Values from experiment

compound	unit-cell volume (lab-measured) [Å³]
Pt (Fm-3m, 4 atoms per cell, 273 K, X-ray diffraction)	60.31
Sr9Zn4Cu2O14 (C2/m, Z = 2, diffraction)	895.4
Y11Ni60C6 (Im-3m, 154 atoms per cell, cubic)	1953
ZnH8SO8 (P21/c, 72 atoms per cell, diffraction)	633.2
YGa6 (P4/nbm, Z = 2, diffraction)	267
PtPb (P63/mmc, Z = 2, diffraction)	85.97
CuCl (wurtzite, P63mc, Z = 2, 298 K)	85
Ti2InC (MAX phase, P63/mmc, Z = 2)	119.3
CaBi2 (Cmcm, 12 atoms per cell, diffraction)	369.8
PbClF (P4/nmm, 6 atoms per cell)	122.4
MnH8C2S2N2O4 (P21/c, Z = 2, diffraction)	496.2
Ni2Ge (NiAs type, P63/mmc, Z = 2, composition may deviate from nominal)	68.1
ErSb (Fm-3m, Z = 4, powder)	228.1
Tl2HgGeSe4 (I-42m, 16 atoms per cell)	432.2
CoPdO2 (delafossite, R-3m, hexagonal axes, 12 atoms per cell)	123.1
YbAl20Cr2 (Fd-3m, 184 atoms per cell, 293 K, diffraction)	3032